crystal	symmetry	case	functional	remark	result	expt.
orthorhombic Hf2N	Pnnm, no. 58	-	DFT-r2SCAN	metallic, and in good metals electrons carry most of the heat	electronic part of the thermal conductivity at room temperature derived from the electrical resistivity via the W–F law 26 W m⁻¹ K⁻¹; ratio of bulk modulus to shear modulus 1.68; longitudinal speed of sound 5.17 km/s; v_t 2.98 km/s; Debye velocity 3.31 km/s; T_Debye 397 K; minimum lattice thermal conductivity κ_min 1.0 W m⁻¹ K⁻¹	-
tetragonal Mn7Pd9	I4/mmm, no. 139	300 K	DFT-r2SCAN	metallic, and in good metals electrons carry most of the heat; the lattice part leaves out scattering by electrons, so may be too high	PBEsol Wiedemann-Franz electronic thermal conductivity κ_el at room temperature 56 W m⁻¹ K⁻¹; κ_lat 5.7 W m⁻¹ K⁻¹; isotopically pure lattice thermal conductivity 5.8 W m⁻¹ K⁻¹; κ_lat (grain size 100 nm) 4.3 W m⁻¹ K⁻¹; lattice thermal diffusivity 2.1 mm²/s; isochoric heat capacity per unit volume 2.67 MJ/(m³ K); heat-capacity-weighted anharmonic phonon linewidth as a percentage of frequency 1.2	-
hexagonal Cu3Sn	P6_3/mmc, no. 194	-	DFT-r2SCAN	metallic, and in good metals electrons carry most of the heat	electronic part of the thermal conductivity at room temperature derived from the electrical resistivity via the W–F law 100 W m⁻¹ K⁻¹; ratio of bulk modulus to shear modulus 2.80; longitudinal speed of sound 4.47 km/s; v_t 2.20 km/s; Debye velocity 2.47 km/s; T_Debye 305 K; minimum lattice thermal conductivity κ_min 0.85 W m⁻¹ K⁻¹	-
Sc3Zr5N8	R-3m	-	DFT-r2SCAN	metallic, and in good metals electrons carry most of the heat	electronic part of the thermal conductivity at room temperature derived from the electrical resistivity via the W–F law 45 W m⁻¹ K⁻¹; ratio of bulk modulus to shear modulus 1.41; longitudinal speed of sound 8.76 km/s; v_t 5.29 km/s; Debye velocity 5.85 km/s; T_Debye 765 K; minimum lattice thermal conductivity κ_min 2.1 W m⁻¹ K⁻¹	-
orthorhombic Y2Ir2Zn	Immm, no. 71	-	DFT-r2SCAN	metallic, and in good metals electrons carry most of the heat	electronic part of the thermal conductivity at room temperature derived from the electrical resistivity via the W–F law 24 W m⁻¹ K⁻¹; ratio of bulk modulus to shear modulus 2.96; longitudinal speed of sound 4.23 km/s; v_t 2.04 km/s; Debye velocity 2.29 km/s; T_Debye 252 K; minimum lattice thermal conductivity κ_min 0.63 W m⁻¹ K⁻¹	-
MgPt2In	P4/mmm	-	DFT-r2SCAN	metallic, and in good metals electrons carry most of the heat	electronic part of the thermal conductivity at room temperature derived from the electrical resistivity via the W–F law 190 W m⁻¹ K⁻¹; ratio of bulk modulus to shear modulus 2.34; longitudinal speed of sound 4.29 km/s; v_t 2.24 km/s; Debye velocity 2.50 km/s; T_Debye 292 K; minimum lattice thermal conductivity κ_min 0.75 W m⁻¹ K⁻¹	-
LaAl3Ge	I4mm	-	DFT-r2SCAN	metallic, and in good metals electrons carry most of the heat	electronic part of the thermal conductivity at room temperature derived from the electrical resistivity via the W–F law 33 W m⁻¹ K⁻¹; ratio of bulk modulus to shear modulus 2.62; longitudinal speed of sound 4.91 km/s; v_t 2.47 km/s; Debye velocity 2.77 km/s; T_Debye 300 K; minimum lattice thermal conductivity κ_min 0.73 W m⁻¹ K⁻¹	-
orthorhombic WGe2	Pnma, no. 62	-	DFT-r2SCAN	metallic, and in good metals electrons carry most of the heat	electronic part of the thermal conductivity at room temperature derived from the electrical resistivity via the W–F law 20 W m⁻¹ K⁻¹; ratio of bulk modulus to shear modulus 1.42; longitudinal speed of sound 5.56 km/s; v_t 3.35 km/s; Debye velocity 3.70 km/s; T_Debye 440 K; minimum lattice thermal conductivity κ_min 1.1 W m⁻¹ K⁻¹	-
trigonal TaCo3Ga2	P-3m1, no. 164	-	DFT-r2SCAN	metallic, and in good metals electrons carry most of the heat	PBEsol Wiedemann-Franz electronic thermal conductivity κ_el at room temperature 13 W m⁻¹ K⁻¹; ratio of bulk modulus to shear modulus 2.13; longitudinal speed of sound 5.49 km/s; v_t 2.95 km/s; Debye velocity 3.29 km/s; T_Debye 422 K; minimum lattice thermal conductivity κ_min 1.2 W m⁻¹ K⁻¹	-
tetragonal ScNi2Si3	I4/mmm, no. 139	-	DFT-r2SCAN	metallic, and in good metals electrons carry most of the heat	PBEsol Wiedemann-Franz electronic thermal conductivity κ_el at room temperature 30 W m⁻¹ K⁻¹; ratio of bulk modulus to shear modulus 1.80; longitudinal speed of sound 7.34 km/s; v_t 4.14 km/s; Debye velocity 4.61 km/s; T_Debye 569 K; minimum lattice thermal conductivity κ_min 1.5 W m⁻¹ K⁻¹	-
TiMoB	Cmcm	-	DFT-r2SCAN	metallic, and in good metals electrons carry most of the heat	electronic part of the thermal conductivity at room temperature derived from the electrical resistivity via the W–F law 68 W m⁻¹ K⁻¹; ratio of bulk modulus to shear modulus 1.75; longitudinal speed of sound 7.64 km/s; v_t 4.35 km/s; Debye velocity 4.84 km/s; T_Debye 626 K; minimum lattice thermal conductivity κ_min 1.7 W m⁻¹ K⁻¹	-
tetragonal Ta3Ga2	P4/mbm, no. 127	-	DFT-r2SCAN	metallic, and in good metals electrons carry most of the heat	electronic part of the thermal conductivity at room temperature derived from the electrical resistivity via the W–F law 42 W m⁻¹ K⁻¹; ratio of bulk modulus to shear modulus 1.68; longitudinal speed of sound 5.11 km/s; v_t 2.95 km/s; Debye velocity 3.27 km/s; T_Debye 383 K; minimum lattice thermal conductivity κ_min 0.95 W m⁻¹ K⁻¹	-
orthorhombic Ca2Ni2Cu	Immm, no. 71	-	DFT-r2SCAN	metallic, and in good metals electrons carry most of the heat	electronic part of the thermal conductivity at room temperature derived from the electrical resistivity via the W–F law 49 W m⁻¹ K⁻¹; ratio of bulk modulus to shear modulus 2.13; longitudinal speed of sound 4.86 km/s; v_t 2.61 km/s; Debye velocity 2.92 km/s; T_Debye 330 K; minimum lattice thermal conductivity κ_min 0.81 W m⁻¹ K⁻¹	-
cubic TiAl3	-	-	DFT-r2SCAN	metallic, and in good metals electrons carry most of the heat	electronic part of the thermal conductivity at room temperature derived from the electrical resistivity via the W–F law 68 W m⁻¹ K⁻¹; ratio of bulk modulus to shear modulus 1.47; longitudinal speed of sound 8.00 km/s; v_t 4.77 km/s; Debye velocity 5.28 km/s; T_Debye 631 K; minimum lattice thermal conductivity κ_min 1.6 W m⁻¹ K⁻¹	TiAl3 (I4/mmm): Debye temperature 681 K (single crystal, 295 K, from elastic constants, ultrasonic velocities)
tetragonal AlTiN2	P4/mmm, no. 123	300 K	DFT-r2SCAN	metallic, and in good metals electrons carry most of the heat; the lattice part leaves out scattering by electrons, so may be too high	electronic part of the thermal conductivity at room temperature derived from the electrical resistivity via the W–F law 55 W m⁻¹ K⁻¹; lattice thermal conductivity along the a axis 27 W m⁻¹ K⁻¹; phonon thermal conductivity along b 27 W m⁻¹ K⁻¹; lattice thermal conductivity along [001] 23 W m⁻¹ K⁻¹	-
orthorhombic TaNb2MoCo2	Fmm2, no. 42	-	DFT-r2SCAN	metallic, and in good metals electrons carry most of the heat	electronic part of the thermal conductivity at room temperature derived from the electrical resistivity via the W–F law 12 W m⁻¹ K⁻¹; ratio of bulk modulus to shear modulus 2.78; longitudinal speed of sound 5.67 km/s; v_t 2.80 km/s; Debye velocity 3.14 km/s; T_Debye 380 K; minimum lattice thermal conductivity κ_min 1.0 W m⁻¹ K⁻¹	-